Computed values

## C₄H₁₀CaN₈O₆ (P1̄)
r2SCAN+rVV10 results
electron effective mass mn* (density of states): 16 mₑ
Nc at 300 K: 1.5e+21 cm^-3
energy separation to the next conduction band: 0.10 eV
mh: 6.4 mₑ
DOS effective mass m*_DOS (holes): 6.4 mₑ
valence band effective density of states Nv at 300 K: 4e+20 cm^-3

## Zr₄PtGa₃ (Pmm2)
r²SCAN results
elastic shear modulus: 63.5 GPa
modulus of elasticity in tension: 164 GPa
Poisson's ratio: 0.29
density: 8.26 g/cm3
bulk modulus B: 133 GPa
universal anisotropy factor AU: 1.7

## Ba₃W₂O₉ (R3̄m)
HSE06 results
theoretical energy gap: 4.15 eV

## DyRh2Si2 (I4/mmm)
r²SCAN results
interband part of Im ε(ω) at a photon energy of 0.5 eV: 43
interband part of Im ε(ω) at a photon energy of 0.75 eV: 38
interband part of Im ε(ω) at a photon energy of 1 eV: 36
interband part of Im ε(ω) at a photon energy of 1.25 eV: 24
interband part of Im ε(ω) at a photon energy of 1.5 eV: 22
interband part of Im ε(ω) at a photon energy of 2 eV: 17

## LiBa₂GaS₄ (P2₁/m)
r2SCAN+rVV10 results
Li phonon band center: 325 cm^-1
Ba phonon band center: 85 cm^-1
Ga phonon band center: 185 cm^-1
S phonon band center: 211 cm^-1

## AgInGa₆ (Pmm2)
r²SCAN results
elastic stiffness constant C44: 26.3 GPa
elastic stiffness constant C55: 21.9 GPa
elastic stiffness constant C66: 16.0 GPa

## Sn4SiGe5 (R3m), at 0.5 GPa
PBEsol results
remark: without LO-TO splitting
maximum zone-center phonon frequency (no LO-TO splitting): 359 cm^-1

## Sc₁₀Zr₅Ru₁₀Ag₉Si (I4)
r²SCAN results
density: 7.90 g/cm3
ΔE vs. competing phases: 80 meV per atom
crystal binding energy relative to isolated atoms: 5.13 eV per atom
density of states at the Fermi level: 0.38 per eV per atom

## HfZrTi (P63/mmc)
r²SCAN results
net magnetization: 0.00 μB per atom

## Sr₂CuReN₄ (P2₁/m)
HSE06 results
theoretical energy gap: 1.79 eV

## NaFePb₂O₆ (R3)
MACE-MPA-0 (machine-learned potential) results
lowest zone-center optical phonon frequency (negative if imaginary): 94.65 cm^-1

## delafossite CuInO2 (R-3m)
MS2 results
atomic volume: 13.7 A^3/atom
expt.: volume 13.60 Å³/atom (diffraction)

## Ba₂NiF₆ (Cmce)
r2SCAN+U results
principal EFG component Vzz at the Ba site: -0.91 ×10²¹ V/m²
asymmetry parameter of the electric field gradient at Ba: 0.69
modulus of the barium nuclear quadrupole coupling e²Qq/h: 5.22 MHz
Ba NQR frequency ν_NQR (highest line): 2.81 MHz
principal EFG component Vzz at the Ni site: 19.0 ×10²¹ V/m²
asymmetry parameter of the electric field gradient at Ni: 0.00

## Pd₂PtGe (P4/mmm)
r²SCAN results
average Pd Bader charge: -0.08 e
average Pt Bader charge: -0.46 e
average Ge Bader charge: 0.63 e

## orthorhombic BaSi2 (Pnma)
r2SCAN with spin–orbit coupling results
remark: The undoped crystal's own electrons and holes change the coefficient by 10 μV/K or more up to 10¹⁸ per cm³ at 900 K, and the second set's often at heavier doping and lower temperature too. Those values hang on the gap, and on giving electrons and holes the same relaxation time. r2SCAN usually makes a gap too narrow. HSE06 gives these bands a gap of 1.28 eV
S (undoped, 600 K): -37 μV K⁻¹
S (undoped, 900 K): -108 μV K⁻¹

## Sc2PdSi3 (Fmmm)
r²SCAN results
interband part of Im ε(ω) at a photon energy of 0.5 eV: 33
interband part of Im ε(ω) at a photon energy of 0.75 eV: 29
interband part of Im ε(ω) at a photon energy of 1 eV: 19
interband part of Im ε(ω) at a photon energy of 1.25 eV: 16
interband part of Im ε(ω) at a photon energy of 1.5 eV: 18
interband part of Im ε(ω) at a photon energy of 2 eV: 21

## UOs₂Si₂ (I4/mmm)
r²SCAN results
elastic stiffness constant C11: 305 GPa
elastic stiffness constant C12: 148 GPa
elastic stiffness constant C13: 120 GPa
elastic stiffness constant C33: 320 GPa
elastic stiffness constant C44: 98.2 GPa
elastic stiffness constant C66: 137 GPa

## Ba₂Ag(BO₃)₂ (C2/m)
r²SCAN results
conduction-band effective mass along b: 0.34 mₑ

## ScRhTe (F4̄3m)
r²SCAN results
theoretical slope of the minimum direct gap vs. ln(V/V0): -6.98 eV
bulk modulus B: 121 GPa

## Cr₃O₄ (I4₁/amd)
r2SCAN+U results
Cr 3d PDOS per atom integrated over occupied states: 4.2
barycentre of the filled part of the Cr 3d band referenced to the valence band edge Ev: -2.88 eV
O 2p PDOS per atom integrated over occupied states: 5.0
barycentre of the filled part of the O 2p band referenced to the valence band edge Ev: -5.08 eV

## MAX-phase Ti₂GaN(0001) contact on 4H silicon carbide (101̄0)
r2SCAN+rVV10 with HSE06 band edges results
remark: this method failed a lab check: a barrier's change between two metals on one substrate
Schottky barrier Φn: 1.39 eV
Schottky barrier Φp: 1.75 eV

## CaTcSiO₅ (C2/c)
r²SCAN results
net magnetization: 0.00 μB per atom

## K₃Na₂TlBr₆ (C2/m)
r2SCAN+rVV10 results
principal EFG component Vzz at the Na site: 0.156 ×10²¹ V/m²
asymmetry parameter of the electric field gradient at Na: 0.64
modulus of the sodium nuclear quadrupole coupling e²Qq/h: 0.393 MHz
Na NQR frequency ν_NQR (highest line): 0.210 MHz
principal EFG component Vzz at the Tl site: -3.61 ×10²¹ V/m²
asymmetry parameter of the electric field gradient at Tl: 0.61

## Sr2Mg2SiGe (P4mm), Pb substituting for Mg, 1 in 8
r2SCAN+SOC results
density of states within about 0.4 eV of the Fermi energy: 0.238 states/eV per atom